Computed values

Compound & Space group & Case & Theory & Remark & Result & lab value \\
\hline
γ-gallium selenide & - & V$_{Ga}$, 3a site at x = 0, y = 0, z = 0.1, growth conditions giving the lowest defect formation energy & r²SCAN+rVV10 with HSE06 band edges & further charges may be stable & defect formation energy of the 0 charge state for E$_F$ at the valence band edge 2.30 eV; defect formation energy of the -1 charge state for E$_F$ at the valence band edge 2.36 eV; defect formation energy of the -2 charge state for E$_F$ at the valence band edge 3.83 eV; defect formation energy of the -3 charge state for E$_F$ at the valence band edge 5.42 eV & - \\
P63/mmc WSe2(0001) on F-43m GaN(111)A & - & - & r²SCAN+rVV10 & - & ideal work of separation (W$_{sep}$) 0.58 J/m2; minimum atom–atom distance between film and substrate 2.81 Å; interface dipole potential 0.12 eV & - \\
interface between silver and InGaP$_2$(110) & - & - & r²SCAN with HSE06 band edges & this method failed a lab check: a barrier's change between two contacts on one III–V crystal; this method failed a lab check: a barrier's change between two nitrides or other such compounds on Si or Ge & Φ$_{Bn}$ 1.10 eV; Φ$_{Bp}$ 0.63 eV & - \\
palladium indium arsenide (Pd$_5$InAs) & P4/mmm & (001) facet, 2 Pd termination above PdIn & r2SCAN & - & E$_{vac}$ − E$_F$ 4.85 eV & - \\
Eu$_2$OI$_2$ & Ibam & - & r²SCAN+rVV10 & - & bandgap calculated with spin–orbit coupling (SOC) 0.00 eV & - \\
C$_5$H$_{11}$KO$_8$S & P2$_1$ & - & r2SCAN & signs depend on the cell's orientation & second-order NLO tensor element d$_{16}$ -0.38 pm/V; second-order NLO tensor element d$_{22}$ 0.15 pm/V; second-order NLO tensor element d$_{14}$ 0.08 pm/V; second-order NLO tensor element d$_{23}$ 0.03 pm/V & - \\
orthorhombic Ni6ZnB3 & Cmc21, no. 36 & - & r2SCAN & - & V$_{zz}$(Zn) 6.39 ×10²¹ V/m²; asymmetry parameter η of the Zn EFG tensor 0.38; Zn NQCC (absolute value) 18.8 MHz; highest nuclear quadrupole resonance frequency of zinc 5.50 MHz & - \\
magnesium germanium nitride & I$\bar{4}$2d & - & vdW-DF & - & theoretical energy gap 2.23 eV & MgGeN2 (Pna21): band gap = 4.28 eV (film, optical transmittance) \\